Simulation summary

orthorhombic Zr$_2$WO$_{12}$P$_2$ / r2SCAN / modulus of elasticity in shear: 36.7 GPa / E-modulus: 93.1 GPa / Poisson ratio (ν): 0.27 / crystallographic density D$_x$: 3.83 g/cm³ / bulk modulus −V(∂P/∂V): 63.0 GPa / universal anisotropy factor A$_U$: 0.46 [measured: Young's modulus 74 GPa (ceramic, sintered with MgO additive, about 97% dense), Poisson's ratio 0.25 (ceramic, sintered with MgO additive, about 97% dense), bulk modulus 61.3 GPa (298 K)]
Ga$_4$AgLa$_5$ in P4/mmm, No. 123 / r2SCAN / modulus of elasticity in shear: 25.9 GPa / E-modulus: 67.3 GPa / Poisson ratio (ν): 0.30 / crystallographic density D$_x$: 6.65 g/cm³ / bulk modulus −V(∂P/∂V): 55.2 GPa / universal anisotropy factor A$_U$: 0.89
zeta-Nb$_2$O$_5$ / r2SCAN / modulus of elasticity in shear: 63.5 GPa / E-modulus: 162 GPa / Poisson ratio (ν): 0.28 / crystallographic density D$_x$: 5.22 g/cm³ / bulk modulus −V(∂P/∂V): 110 GPa / universal anisotropy factor A$_U$: 0.79 [measured: density 5.29 g/cm³ (B, X-ray); Nb2O5 (P2/m): shear modulus 58.5 GPa (polycrystal, 295 K, sonic resonance), Poisson's ratio 0.32 (polycrystal, 295 K, sonic resonance); Nb2O5 (phase not stated): Young's modulus 180 GPa (298 K)]
Pd$_3$C in R$\bar{3}$c, No. 167 / r2SCAN / modulus of elasticity in shear: 53 GPa / E-modulus: 143 GPa
Ga$_5$AgTe$_8$ in P$\bar{4}$2m, No. 111 / r2SCAN+rVV10 / modulus of elasticity in shear: 18.3 GPa / E-modulus: 46.9 GPa / Poisson ratio (ν): 0.28 / crystallographic density D$_x$: 5.71 g/cm³ / bulk modulus −V(∂P/∂V): 35.3 GPa / universal anisotropy factor A$_U$: 0.85
FeCuTeSe in Pmm2, No. 25 / r2SCAN / modulus of elasticity in shear: 19 GPa / E-modulus: 51 GPa
Eu$_2$SiS$_4$ in P2$_1$/m, No. 11 / r2SCAN / modulus of elasticity in shear: 18.3 GPa / E-modulus: 47.5 GPa / Poisson ratio (ν): 0.30 / crystallographic density D$_x$: 4.61 g/cm³ / bulk modulus −V(∂P/∂V): 39.2 GPa / universal anisotropy factor A$_U$: 2.3 [measured: density 4.563 g/cm³ (monoclinic, 100 K, calculated from X-ray cell)]
Zn$_2$CaF$_6$ in P$\bar{3}$1m, No. 162 / r2SCAN / modulus of elasticity in shear: 32 GPa / E-modulus: 84 GPa
KBi2 in Fd-3m / r2SCAN+rVV10 / modulus of elasticity in shear: 9.2 GPa / E-modulus: 25.4 GPa / Poisson ratio (ν): 0.38 / crystallographic density D$_x$: 7.17 g/cm³ / bulk modulus −V(∂P/∂V): 34.5 GPa / universal anisotropy factor A$_U$: 0.03
MnNa$_2$SiO$_4$ in Pc, No. 7 / r2SCAN+U / modulus of elasticity in shear: 30 GPa / E-modulus: 80 GPa
ordered Mg$_{0.5}$Cd$_{0.5}$S in P$\bar{4}$m2, No. 115 / r2SCAN+rVV10 / modulus of elasticity in shear: 18 GPa / E-modulus: 50 GPa
Ti$_4$HfN$_4$ in I4/m, No. 87 / r2SCAN / modulus of elasticity in shear: 139 GPa / E-modulus: 351 GPa / Poisson ratio (ν): 0.26 / crystallographic density D$_x$: 7.18 g/cm³ / bulk modulus −V(∂P/∂V): 247 GPa / universal anisotropy factor A$_U$: 0.12